Formula  Space group  Case  measured  Method  Remark  Result
RbBr (110) (Fm-3m) on an InAs (110) (F-43m) substrate  -  -  -  r2SCAN+rVV10  -  work of separation 0.25 J/m²; shortest distance across 2.77 Å; interface dipole -0.95 eV
Zr2CrFe3  No. 194  -  -  DFT-r2SCAN  -  reflectance (450 nm) 57 %; reflectance (550 nm) 57 %; reflectance (633 nm) 60 %; reflectance (650 nm) 61 %
PtNiAl2  No. 225  -  -  TPSS  -  computed band gap 0.00 eV
RbLaSe2  No. 166  -  volume 33.60 Å³/atom (153 K, diffraction)  vdW-DF  -  volume 36.2 Å³/atom
MgHfFe4  No. 216  -  -  DFT (LDA)  -  computed band gap 0.00 eV
Mg (0001) (P63/mmc) on top of SiGe (110) (F-43m)  -  -  -  r2SCAN+rVV10 with HSE06 band edges  this method failed a lab check: a barrier's change between two metals on one substrate  electron barrier 0.623 eV; hole barrier 0.385 eV
Nb3As2P  No. 44  (010) facet, 15.2 Å film  -  GAM  -  density of states within about 0.2 eV of the Fermi level 0.466 states/eV per atom
TaMoIr2  No. 119  on the lattice of TaFeIr2  -  DFT-r2SCAN  without LO-TO splitting  top optical phonon 226 cm-1
melilite-type dicalcium magnesium disilicate  -  -  C11 175 GPa (295 K, piezoelectric resonance), C13 66 GPa (295 K, piezoelectric resonance)  r2SCAN+D3  -  isotropic shear modulus 42.7 GPa; isotropic Young's modulus 112 GPa; isotropic Poisson's ratio 0.313; elastic constant C11 163 GPa; elastic constant C12 89.6 GPa; elastic constant C13 56.9 GPa
rock-salt BaO  Fm-3m  at 1 GPa  -  DFT-PBEsol  -  volume 20.4 Å³/atom
PbHg2ZnTe4  No. 160  -  -  DFT-PBEsol  -  volume 35.3 Å³/atom
Ra2MgB6O12  No. 148  -  -  DFT-r2SCAN  -  field gradient Vzz (B) 2.56 ×10²¹ V/m²; field gradient's asymmetry (B) 0.69; quadrupole coupling size (B) 2.51 MHz; highest NQR line (B) 1.35 MHz
Ni9ZnSb2  P4/mmm  -  -  DFT-r2SCAN  -  shear modulus 85.0 GPa; Young's modulus 222 GPa; Poisson ratio 0.30; density 9.62 g/cm³; hydrostatic bulk modulus 188 GPa; universal anisotropy index 0.33
NiAg2Cu2Ir2  No. 8  -  -  DFT-r2SCAN  -  energy of formation 0.36 eV/atom
Mn2CoSi  No. 139  point defect Vac_Co^{×}, 32-atom cell  -  DFT-PBEsol  doubtful  density of states within about 0.4 eV of the Fermi level 0.675 states/eV per atom; spin polarisation near the Fermi level 72.97 %; net spin moment of the cell 21 μB; largest spin moment on one atom 2.668 μB
BaAg2SnTe4  I222  -  -  optB88-vdW  -  volume 35.4 Å³/atom